Compound, Symmetry, Case, experimental value, Functional, Remark, Result
K2AsTe2, Pnma, -, -, r2SCAN+rVV10, -, energy above the ground-state hull 0.0 meV atom⁻¹; cohesion energy 2.80 eV/atom; mass per unit volume 3.68 g/cm³; ΔHf (incl. SOC) -0.817 eV/atom
LiSnSbCl₆, "P312, trigonal", -, -, r2SCAN+rVV10, -, principal component of the electric field gradient at the lithium site -0.013 ×10²¹ V/m²; EFG asymmetry parameter η at the Li site 0.00; abs(CQ) for Li 0.013 MHz; highest zero-field quadrupole resonance frequency of the Li nuclei 0.006 MHz; principal component of the electric field gradient at the tin site 0.081 ×10²¹ V/m²; EFG asymmetry parameter η at the Sn site 0.00
RbTmSiSe4, P21/m, -, -, r2SCAN+rVV10 shifted to the HSE06 gap, -, "refractive index (589 nm, 32° from c) 2.35; refractive index nb at 589 nm 2.43; index of refraction at 589 nm along a principal axis tilted 13° from a 2.49"
ordered In₂.₅Ga₀.₅AsBi₂, "C2, monoclinic", on the lattice of In5GaAs2Sb4, -, r²SCAN, -, lowest ω_opt(Γ) (< 0 if imaginary) 19.74 1/cm
"interface of AlSb with GaSb, coherently strained to (110)-oriented In₀.₃₃Al₀.₆₇Sb", -, -, "the interface of GaSb with AlSb: conduction band offset 0.5 eV (in size, superlattice, photoemission), valence band offset 0.4 eV (in size, superlattice, photoemission)", HSE06+SOC, -, CBO (GaSb − AlSb) -0.825 eV; VBO (AlSb − GaSb) -0.490 eV; calculated band gap of AlSb 1.40 eV; calculated band gap of GaSb 0.0861 eV
NaCl-type cerium monosulfide, -, -, a = 5.778 Å (cubic), r²SCAN, -, lattice constant a 5.800 angstrom
NpPdBi, "F-43m, cubic", -, -, HSE06, -, calculated smallest direct gap 0.27 eV
V₂TaSi₂, "P4/mbm, tetragonal", -, -, PBEsol, -, bulk modulus 206 GPa
ZnPdNiIn, "F-43m, cubic", -, -, PBEsol, -, ΔHf -0.32 eV/atom
Ba₃Hf₂O₅S₂, "I4/mmm, tetragonal", -, -, r²SCAN, -, energy above the ground-state hull 57 meV atom⁻¹; cohesion energy 6.47 eV/atom; mass per unit volume 6.91 g/cm³; ΔHf (incl. SOC) -3.223 eV/atom
Hf₂MnCd₂, "I4/mmm, tetragonal", -, -, r²SCAN, -, rigidity modulus 37 GPa; Young's modulus of elasticity 97 GPa
bismuth copper oxytelluride, "P4/nmm, tetragonal", "(101) slab, Te-terminated, with CuO beneath", -, r²SCAN, -, half the trace of the surface stress tensor (tensile positive) -0.3 N/m
CdN₆, "C2, monoclinic", -, -, PBEsol, -, lowest ω_opt(Γ) (< 0 if imaginary) 50.67 1/cm; mean electronic dielectric constant ε∞ 3.469; zero-frequency electronic refractive index (directional average) 1.863
MnFe, "P4/nmm, tetragonal", -, -, r²SCAN, -, position of the reflectivity dip 600 nm; R_min at the reflectivity dip 55 %
NaCSO3Cl3·H2O, P21/c, -, -, r2SCAN+rVV10, -, ΔHf -1.09 eV/atom
Tl3Th2PuTe6, C2/m, -, -, r2SCAN+rVV10, -, average Bader volume of Tl 32.0 Å³; average Bader volume of Th 25.3 Å³; average Bader volume of Pu 24.7 Å³; average Bader volume of Te 42.5 Å³
calcium pyrovanadate, "C2/m, monoclinic", -, "Ca2V2O7 (P-1): band gap 2.67 eV (powder, UV-visible absorption edge)", r2SCAN+SOC, -, Eg (r2SCAN+SOC) 3.61 eV
D019 WIr₃, -, "+1.6% biaxial strain in the (11-20) plane, other dimensions held", -, MS2, -, calculated bandgap 0.00 eV
Ti4SnO10, P-1, electrons, -, r2SCAN+SOC, -, absolute Seebeck coefficient S(T = 600 K) at doping level N = 1e+18 cm⁻³ -712 μV K⁻¹; absolute Seebeck coefficient S(T = 600 K) at doping level N = 1e+19 cm⁻³ -514 μV K⁻¹; absolute Seebeck coefficient S(T = 600 K) at doping level N = 1e+20 cm⁻³ -319 μV K⁻¹; absolute Seebeck coefficient S(T = 600 K) at doping level N = 1e+21 cm⁻³ -146 μV K⁻¹
ordered Hg₀.₅Cd₀.₅Se, "Cm, monoclinic", -, -, r2SCAN+rVV10, -, "m*h,b 0.60 mₑ; hole eff. mass (10° from ab-plane normal) 0.72 mₑ; hole band mass in a direction inclined at 10° to [100] 0.83 mₑ"
Ca12Sn3SiO4, Im-3m, -, -, HSE06, -, calculated bandgap 0.43 eV
PtAuAgZn, "P4mm, tetragonal", -, -, HSE06, without LO-TO splitting, highest optical phonon frequency at Γ 198 1/cm
AsPoBr, "P3m1, trigonal", -, -, r2SCAN+rVV10, -, V/N 29.2 A^3/atom
"Si–Sc–Ti–O–N glass (23.3 at.% Si, 10 at.% Sc, 3.7 at.% Ti, 51 at.% O and 12 at.% N)", -, -, -, a learned potential, -, ρ_mass 2.876 g/cm³; number density n 76.458 atoms/nm³; mean cation coordination number 4.520
Ti₂CoRh, "P4/mmm, tetragonal", -, -, r²SCAN, -, abs(CQ) for Co 21.1 MHz; highest zero-field quadrupole resonance frequency of the Co nuclei 4.51 MHz; principal component of the electric field gradient at the rhodium site 4.87 ×10²¹ V/m²; EFG asymmetry parameter η at the Rh site 0.00
FeCoNi2, I4/mmm, -, -, r²SCAN, -, magnetic polarization J 1.60 T; spin polarization ratio at the Fermi level -53 %
Cs2CuBrCl6, I4/mmm, +3% shear strain between [001] and [100], -, PBEsol, -, electron effective mass 0.25 mₑ
TaNbCu₃Al₃, "P4mm, tetragonal", +3% biaxial strain in the (001) plane, -, HSE06, without LO-TO splitting, highest optical phonon frequency at Γ 307 1/cm
chromium diselenide, "Pa-3, cubic", -, -, HISS, -, DOS within ~0.4 eV of EF 0.173 states/eV per atom; spin polarization near the Fermi level 73.94 %; maximum local spin moment 3.073 Bohr magnetons
wolframite-type indium orthoniobate, -, "nitrogen dopant on an oxygen site (N_O), site 4g at 0.29 0.4 0.06", -, HSE06, -, (3+/2+) CTL above the VBM 1.36 eV; (3+/2+) CTL below the CBM 3.52 eV; (0/-) CTL above the VBM 2.10 eV; (0/-) CTL below the CBM 2.77 eV
AgCrTiS₄, "I2₁2₁2₁, orthorhombic", at 300 K, -, r²SCAN, -, a-axis lattice thermal conductivity of a single 100 nm grain 2.1 W/(m K); κL along b in a single 100 nm grain 1.8 W/(m K); lattice contribution to the thermal conductivity along c within one grain of size 100 nm 1.3 W/(m K)
BaPd5Ga2, Immm, -, -, HSE06, -, DOS within ~0.4 eV of EF 0.245 states/eV per atom